Simulation summary

crystal & space group & system & functional & remark & result & lab value \\
\hline
SrI$_{2}$ & Pnma & - & r2SCAN+rVV10 & - & energy above competing phases 22 meV/atom & - \\
ScMoC2 & R-3m & - & r2SCAN meta-GGA & - & net moment 0.00 μB/atom & - \\
defect chalcopyrite CdGa$_{2}$S$_{4}$ & I-4 & - & BLYP+D3(BJ) & - & mean electron mass 0.22 m_e & electron mass 0.19 m_e (single crystal, in the basal plane, 10 K, analysis of measured exciton spectra) \\
Cs2ThMo3O12 & R3 & - & r2SCAN meta-GGA & - & net moment 0.00 μB/atom & - \\
matlockite-type SrFI & - & - & HSE06@PBE & - & computed band gap 5.48 eV & - \\
CaLu$_{2}$O$_{4}$ & Fd-3m & - & DFT (PBEsol) & - & rise of pressure for each kelvin at fixed volume and 300 K by PBEsol 2.51 MPa/K & - \\
BaNi2V2O8 & R-3 & - & DFT (PBEsol) & - & density 5.05 g/cm³ & - \\
Sc2PtBe & Fm-3m & - & r2SCAN meta-GGA & - & density 7.20 g/cm³; energy above competing phases 129 meV/atom; cohesive energy 5.08 eV/atom; states at Fermi level 0.48 per eV per atom & - \\
Na4(BO3)Cl & R3m & - & DFT (PBE) & - & computed band gap 2.24 eV & - \\
TaNbSi & P3m1 & - & r2SCAN meta-GGA & without LO-TO splitting & top optical phonon 428 cm-1 & - \\
Ca$_{4}$U$_{2}$O$_{9}$ & P-3c1 & - & r2SCAN meta-GGA & - & density 5.81 g/cm³; energy above competing phases 20 meV/atom; cohesive energy 6.44 eV/atom & - \\
ScSe & Fm-3m & at the lattice parameters of ScS & DFT (PBEsol) & doubtful & phonon-limited resistivity at 300 K 20.2 μΩ cm & - \\
Na$_{2}$HfF$_{6}$ & P2$_{1}$/c & - & r2SCAN meta-GGA & - & static permittivity 6.5 & - \\
wurtzite GaN & P63mc & at 9 GPa & DFT (PBEsol) & - & lattice constant a 3.137 Å; lattice constant c 5.113 Å; density 6.380 g/cm³; mean distance to the nearest neighbour 1.918 Å; shortest distance from N to its first shell of neighbours 1.918 Å; longest distance from N to its first shell of neighbours 1.925 Å & GaN (P63mc) at ambient pressure: a = 3.18, c = 5.166 Å (300 K); GaN (wurtzite, P63mc) at ambient pressure: density 6.095 g/cm³ (300 K) \\
A15 V$_{3}$Ir & - & - & DFT (PBEsol) & - & density 10.84 g/cm³; mean distance to the nearest neighbour 2.434 Å; lattice constant a 4.729 Å; mean distance from the V site to its 14 nearest neighbours 2.748 Å & a = 4.785 Å (Cr3Si type) \\
SbAlNP & P3m1 & at the lattice parameters of GaAlNP & PET-OMat-S (machine-learned potential) & - & lowest optical phonon at the zone centre (negative if imaginary) 89.46 cm⁻¹ & - \\